At the r2SCAN meta-GGA level, AlS (space group Imm2) shows a hole effective mass along [001] of 0.76 m_0, a hole effective mass along the b axis of 0.85 m_0 and an a-axis hole mass m<sub>h</sub>,a of 3.8 m_0.
At the r2SCAN shifted to the HSE06 gap level, RbHgO<sub>3</sub>C<sub>3</sub>N<sub>3</sub> (space group Pnma) shows an absorption threshold for vertical transitions at α = 1 μm⁻¹ of 4.98 eV, a calculated excess of the optical onset over the energy gap of 0.19 eV, an α<sub>dir</sub>(589 nm) of 0.00 per μm and an ideal solar cell efficiency η (thickness L = 0.5 μm, direct absorption) of 0.0 %.
At the r2SCAN meta-GGA level, Rh<sub>2</sub>PbLi<sub>2</sub>O<sub>6</sub> (space group C2/m) shows an average Bader volume of Li of 3.3 Å³, an average Bader volume of Pb of 15.3 Å³, an average Bader volume of Rh of 12.1 Å³ and an average Bader volume of O of 13.7 Å³.
At the PBE0 level, EuLiPSe<sub>4</sub> (space group Ama2) shows a calculated minimum direct band gap of 2.49 eV. Experiment gives it an optical gap of 2.0 eV (at an unstated temperature).